First-principles data

Q: What does r2SCAN+rVV10 give for P3 Se1 Te3 Y8 (R$\bar{3}$m)?
A: The absorptive part of the interband relative permittivity at 3 eV is 6.0 and the absorptive part of the interband relative permittivity at 5 eV is 8.5.

Q: What does r2SCAN+rVV10 with HSE06 band edges give for a F atom occupying an O lattice site ($\mathrm{F_{O}}$) in C$_{18}$H$_{32}$CdN$_{6}$O$_{8}$ (C2) (site 4c at 0.07 0.29 0.31, in equilibrium with the phases into which the crystal would decompose)?
A: The formation energy (charge 0, Fermi level at VBM) is 2.63 eV and the formation energy (charge -1, Fermi level at VBM) is 7.47 eV.

Task: estimate the r2SCAN result for Ba1 Cl1 N3 (P2$_{1}$/m).
Answer: heat of formation -1.1 eV atom⁻¹

Q: What does r2SCAN+U give for Ba3CoSb2O9 (P63/mmc)?
A: The highest magnetic moment on any atom is 2.63 Bohr magnetons, the magnetisation μ$_{0M}$ is 0.00 T and the energy gain of the FM state over the most stable alternative spin configuration is -8 meV per magnetic atom.
When it is measured, the ordered moment is 1.35 μB (6-layer polytype, for Co, 2.3 K, powder neutron diffraction) and the saturation moment per atom is 0.1287 μB (single crystal, in a saturating field, in the basal plane, 1.3 K, pulsed-field magnetization above the 31.9 T saturation field).

Task: estimate the r2SCAN with HSE06 band edges result for a La atom occupying a Sr lattice site ($\mathrm{La_{Sr}}$) in CaFe2O4-type strontium yttrium oxide (remark: further charges may be stable).
Answer: number of singly occupied orbitals in the +1 charge state 0.00 and number of singly occupied orbitals in the 0 charge state 1

Task: estimate the HSE06 result for C$_{4}$H$_{6}$CoO$_{6}$ (P2$_{1}$/c).
Answer: magnitude of the largest Co magnetic moment within atomic spheres 2.62 Bohr magnetons

Q: What does r2SCAN give for CaNi6As4 (P-6m2)?
A: The density of states at the Fermi energy is 0.51 per eV per atom.

Task: estimate the HSE06 result for a (100) slab of cubic double perovskite lead magnesium tungstate (terminated by a half layer of Pb$_{2}$O$_{2}$ over MgWO$_{4}$, from the bulk band edges).
Answer: CBM depth below vacuum 2.7 eV

Task: estimate the HSE06 result for holes trapped by the film itself in amorphous Ta$_{0.2857}$O$_{0.7143}$ (mean over sites) (remark: this method missed its lab check; a learned potential made the glass).
Answer: ε$_{vert}$(+1→0) − E$_{VBM}$ 2.81 eV and vertical CTL (+1 → 0) depth from the CBM 2.08 eV

Q: What does r2SCAN with HSE06's shift give for amorphous La$_{0.79}$Si$_{0.21}$O$_{x}$N$_{y}$ (N/(N+O) = 0.41) (remark: a learned potential made the glass)?
A: The calculated Tauc optical gap is 3.166 eV and the refractive index n at λ = 633 nm is 2.283.

Task: estimate the BLYP result for Fe3Ge (Pm-3m) (-0.8% biaxial strain in the (001) plane).
Answer: density of states N(E) averaged over approximately E$_{F}$ ± 0.2 eV 0.837 states/eV per atom, average band velocity magnitude at E$_{F}$ 2.462 10⁵ m/s, spin polarisation in the vicinity of the Fermi level -46.41 %, largest local magnetic moment (spin contribution) 2.211 Bohr magnetons, E$_{strained}$ − E$_{unstrained}$ 0.783 meV per atom and ⟨σ$_{∥}$⟩ (tension positive) -1.259 GPa
Measurements on unstrained Fe3Ge (Pm-3m) find an ordered moment of 2.2 μB (for Fe, by magnetisation measurements).

Task: estimate the r2SCAN result for LiNbFeSn (F-43m).
Answer: mean atomic volume 14 Å^3/atom

Task: estimate the r2SCAN+rVV10 result for As1 Se4 Sn5 (I4/m).
Answer: average interband ε₂ between 800 and 2500 nm 15

Q: What does r2SCAN give for Ag1 Co2 Sc5 (I4/mcm)?
A: The Sc-3d N(E$_{F}$) per eV per Sc atom is 0.89, the Co-3d N(E$_{F}$) per eV per Co atom is 0.41 and the Ag-4d N(E$_{F}$) per eV per Ag atom is 0.046.

Q: What does r2SCAN+rVV10 give for BS2 (P21/c)?
A: The average self-force constant of B is 339 N/m and the average self-force constant of S is 236 N/m.

Task: estimate the r2SCAN result for O11 Te4 Tm2 (C2/c).
Answer: valence-band hole effective mass at an angle of 3° to c 1.1 m_0, m$_{h}$* along b 6.8 m_0 and effective mass of holes at 3° to the bc-plane normal 7.0 m_0